compound & space group & case & lab value & functional & remark & result \\
\hline
LiBH4 & Pmn21 & - & - & DD-RSH-CAM & - & calculated Eg 9.52 eV \\
Cd3BeS3Se & R3m & +3% shear strain between [1-100] and [11-20] & - & optB88-vdW & - & calculated Eg 1.37 eV \\
PbBiO2Br & P4/nmm & - & - & r²SCAN+rVV10 & - & mass density 8.53 g/cm^3; crystal binding energy relative to isolated atoms 3.86 eV per atom; density of states at the Fermi energy 0.102 per eV per atom \\
La3Mg intermetallic & Pm-3m & - & - & PBE & - & net spin moment 0.00 μB/atom \\
potassium gold phosphide KAu2P & P4/nmm & - & - & r²SCAN+rVV10 & - & cell volume per atom 24.5 Å3/atom \\
TaWNb2 intermetallic & Fm-3m & on the lattice of TaWMo2 & - & PBEsol & - & mean distance to the closest neighbouring atom 2.742 Å; mean Nb-site bond distance (CN = 8) 2.742 Å \\
P-AuBr & - & - & AuBr (phase not stated): cohesive energy = 2.652 eV per atom (298 K); AuBr (tetragonal): density = 8.2 g/cm³ (298 K) & r2SCAN & - & mass density 7.85 g/cm^3; energy above the lowest-energy combination of other phases -22 meV atom⁻¹; crystal binding energy relative to isolated atoms 2.54 eV per atom \\
Bi2CuO2Br3 & Cmcm & gap: HSE06, wavelength: 589, thickness: 500 & - & r²SCAN with spin-orbit coupling, by independent particles and with the shift to HSE06's gap, where absorption reaches 1 per μm & by direct transitions alone, 1.27 eV above the indirect gap & absorption onset (α = 1 μm⁻¹) with SOC 2.41 eV \\
InGaAsCl & R3m & - & - & optB88-vdW & - & CBM effective mass 0.55 m₀ \\
Cs2BeH4 & C2/m & - & - & DD-r²SCANH with spin-orbit coupling & - & energy by which the lowest direct gap exceeds the band gap with the DD-r2SCANH functional 0.02 eV \\
platinum palladium silicide PtPdSi2 & Pmn21 & (100)-oriented surface, 8.8 Å film & - & AM05 & - & density of states within about 0.2 eV of the Fermi energy 0.378 states/eV per atom \\
ordered Ga0.5In0.5N & P-4m2 & - & - & LAK & - & CBM effective mass 0.09 m₀ \\
ordered CoIn0.2Ga0.8 & P4/mmm & - & - & r2SCAN & - & highest magnetic moment on any atom 0.90 μB; μ0M 0.09 T; absolute value of the spin polarization at EF 8 % \\
Pb2InBr4Cl & I4/mcm & - & - & r²SCAN+rVV10 & - & calculated Eg 2.76 eV \\
hexagonal LiO & P63/mmc & - & - & PET-OMAD-S (machine-learned potential) & - & stiffness matrix element C44 39.03 GPa; Poisson's ratio (Hill) 0.215; longitudinal sound speed in the polycrystalline material 7.917 km s⁻¹; S-wave velocity of the polycrystalline material 4.769 km s⁻¹; Debye temperature (elastic) 785.8 K \\
Mg4AgAu3 & Im-3m & - & - & PBEsol & - & ΔEf -0.52 eV per atom \\
cesium niobium chloride CsNbCl3 & P-6m2 & - & - & r²SCAN+rVV10 & - & cell volume per atom 27.1 Å3/atom \\
MgZnSSe & P3m1 & - & - & PBEsol & - & stiffness matrix element C33 111.2 GPa; stiffness matrix element C44 17.06 GPa; Poisson's ratio (Hill) 0.342; longitudinal sound speed in the polycrystalline material 4.883 km s⁻¹; S-wave velocity of the polycrystalline material 2.395 km s⁻¹; Debye temperature (elastic) 283.8 K \\
HS-Si-O-Si(NH)-OH dimer structure at a strain of +0.5% & - & - & - & Quantum ESPRESSO (PBE, equivalent core) & - & 2p core-level shift (CLS) of the left silicon atom 1.58 eV; Si 2p core-level shift of the right atom 1.87 eV \\
RbK3Pd2C4 & Pm & - & - & r²SCAN+rVV10 & - & ΔEf -0.03 eV per atom \\
strontium zinc nitride Sr2ZnN2 & I4/mmm & - & volume = 19.24 Å³/atom (diffraction) & r²SCAN+rVV10 & - & cell volume per atom 18.7 Å3/atom \\
Li5Zr2 & R-3m & - & - & PW91 & - & lowest zone-centre optic mode frequency (negative when imaginary) 87.47 cm^-1 \\
rubidium yttrium bismuth sulfide Rb2YBiS4 & R-3m & - & - & r²SCAN+rVV10 & - & mass density 4.48 g/cm^3; energy above the lowest-energy combination of other phases 4 meV atom⁻¹; crystal binding energy relative to isolated atoms 4.16 eV per atom \\
CsCd4As2I3 & P-4m2 & - & - & r²SCAN+rVV10 & - & conduction-band density of states effective mass 0.16 m₀; electron effective mass in the lightest direction 0.14 m₀; electron effective mass in the heaviest direction 0.22 m₀; vertical energy gap from the conduction band edge to the next band up 1.07 eV; density of states effective mass of holes mdh 3.91 m₀; hole effective mass in the lightest direction 0.42 m₀ \\
sodium lutetium gold oxide Na3Lu5Au2O10 & R-3m & gap: HSE06, wavelength: 589, thickness: 500 & - & an independent-particle absorption spectrum (r²SCAN, shifted to HSE06's gap) & - & calculated optical absorption edge minus bandgap 0.00 eV; spread in the absorption edge across light polarizations 1.13 eV; optical absorption coefficient α at 589 nm 0.00 per μm; photovoltaic efficiency limit for an absorber thickness of 500 nm 0.6 %; n(589 nm) 2.17; Δn at 589 nm 0.189 \\
titanium oxide TiO2 & C2 & - & - & HSE06 & - & net spin moment 0.00 μB/atom \\
tantalum tungsten carbide TaWC & P3m1 & - & - & r2SCAN & - & Debye temperature (elastic) 463.9 K \\
Heusler LuCu2In & Fm-3m & - & a = 6.509 Å (MnCu2Al type) & PBEsol & - & mass density 10.30 g/cm^3; mean distance to the closest neighbouring atom 2.795 Å; length of lattice vector a 6.454 Å; mean Lu-site bond distance (CN = 8) 2.795 Å \\
bismuth sulfide Bi2S3 & P-3m1 & - & Bi2S3 (Pnma): formation enthalpy = -143 kJ/mol, or -0.296 eV/atom (298 K) & r²SCANh & - & ΔEf -0.38 eV per atom \\
lithium magnesium iridium hydride LiMgIrH6 & F-43m & no spin & - & r2SCAN & - & cell volume per atom 8.0 Å3/atom \\
LiMg2In2 intermetallic & Cmcm & wavelength: 300, thickness: 10 & - & PBEsol, for the best-conducting or the mean polarisation & - & lowest plasmon energy (best-conducting or mean polarization) 11.12 eV \\
hafnium indium boride Hf2InB2 & P-6m2 & - & - & r2SCAN & - & mass density 11.12 g/cm^3; energy above the lowest-energy combination of other phases -36 meV atom⁻¹; crystal binding energy relative to isolated atoms 6.28 eV per atom; density of states at the Fermi energy 0.23 per eV per atom \\